Calculated properties

Compound, Symmetry, System, Functional, Calculated E_g [eV], experiment
C₆H₆O₄, No. 4, at 1 GPa, HSE06+D3, 4.69, -
zinc metavanadate, No. 38, "+2% biaxial strain in the (001) plane, other dimensions held", DD-r²SCANH, 4.63, "unstrained ZnV2O6 (C2/m): band gap = 2.09 eV (powder, diffuse reflectance)"
CsTlGeSe₂S, No. 2, -, r²SCAN+rVV10, 1.93, -
MnB4, P21/c, -, DFT-LDA, 0.00, -
Cr₆CoNi, No. 187, -, r2SCAN meta-GGA, 0.00, -
Cs₂Rb₂HgSb₂, No. 166, on the lattice of Cs2K2HgSb2, DD-RSH-CAM, 1.77, -
B4PAsSb2, R3m, -, r²SCAN0, 1.83, -
Ba₄Ge₂SeS₇, No. 1, -, HSE06 hybrid DFT, 3.28, -
C₂₀H₂₂F₄I₂N₄O₂, No. 2, -, HSE06 hybrid DFT, 4.13, -
Pt₄Si₅, No. 139, -, optB88-vdW, 0.00, -
ScNi₂Zn₂, No. 12, -, r2SCAN meta-GGA, 0.00, -
In₄SiO₈, No. 12, at 8 GPa, HSE06 hybrid DFT, 3.03, -